Computed values

Compound	Symmetry	System	Functional	Calculated energy gap [eV]	experiment
ordered LaAuSn₀.₅Ge₀.₅	P3m1, trigonal	-	HSE06 hybrid DFT	0.00	-
GdPSe₂S₂	P-1, triclinic	-	HSE06 hybrid DFT	2.61	-
ReVS₄	Cm, monoclinic	at 4 GPa	HSEsol	0.00	-
Si5GeC4	Imm2	-	DFT (PBEsol)	0.00	-
Tl₂Rb₃Cl₃F₂	I4/mmm, tetragonal	-	HSE06 hybrid DFT	4.82	-
InPdTiLi	F-43m, cubic	-	PBE0	1.45	-
ZnV3O(PO4)3	P21/m	-	HSE06 hybrid DFT	2.56	-
Na2Tl2OsO6	C2/m	-	HSE06 hybrid DFT	0.32	-
ordered Cd₀.₄Hg₀.₄Zn₀.₂Te	R3m, rhombohedral	-	evGW@r²SCAN	0.93	-
Cr₄Hf	P4/nmm, tetragonal	-	r²SCAN+rVV10	0.00	-
Ba4FeTaO8	Cmmm	-	HSE06 hybrid DFT	3.18	-
WSiP₃	R3m, rhombohedral	-	HSE06 hybrid DFT	0.85	-
CoCr₂B₂	Immm, orthorhombic	-	r2SCAN meta-GGA	0.00	-
PdBaS₂O₆	C2/c, monoclinic	-	WC	1.15	-
BiAs₇S₁₂	Pm, monoclinic	-	B3PW91	2.04	-
Fe₆LaSi₆	P6/mmm, hexagonal	-	r2SCAN meta-GGA	0.00	-
PdCu₅Y₂Ba₄O₁₄	Pmmm, orthorhombic	-	r2SCAN meta-GGA	0.00	-
Mg₃CuO₄	Cmmm, orthorhombic	-	HSE06 hybrid DFT	2.84	-
cadmium silicon diphosphide (CdSiP₂)	Pna2₁, orthorhombic	-	sX-LDA	1.95	CdSiP2 (chalcopyrite, I-42d): band gap 2.34 eV (single crystal, 300 K, optical absorption edge)
Sc₂Ba₂O₅	Pbam, orthorhombic	-	r2SCAN meta-GGA	3.14	-
USc₂Li₃S₆	C2/m, monoclinic	-	HSE06 hybrid DFT	0.61	-
rutile-type iridium dioxide	-	+2% uniaxial strain along [110], other dimensions held	HSE06 hybrid DFT	0.00	unstrained IrO2 (rutile, P42/mnm): band gap 0 eV (metallic, no gap)
cadmium(II) oxide (CdO)	I4/mcm, tetragonal	-	r2SCAN meta-GGA	0.10	CdO (Fm-3m): optical gap 2.5 eV (direct)
Ti2MoRu	P4/mmm	-	r2SCAN meta-GGA	0.00	-
PdMgLi₂O₄	P2/m, monoclinic	-	HSE06 hybrid DFT	2.53	-
GaPd₃Mg₂	P-3m1, trigonal	-	HSE06 hybrid DFT	0.00	-
Fe₂MgO₅	Cmcm, orthorhombic	-	HSE06 hybrid DFT	1.24	-
Au₆RhZr₂	C2/m, monoclinic	(010) face, 3.8 Å film	DFT (PBEsol)	0.00	-
Pt₂HfB₂	I4/mmm, tetragonal	-	DFT-LDA	0.00	-
TaSr₃LiO₆	R-3c, rhombohedral	-	GW (G₀W₀@r²SCAN)	6.12	-
AuCs₃I₂	I4/mmm, tetragonal	on the lattice of Rb3AuI2	r2SCAN meta-GGA	3.02	-
AuNa₂Sb	Cmcm, orthorhombic	-	HSE06 hybrid DFT	0.67	-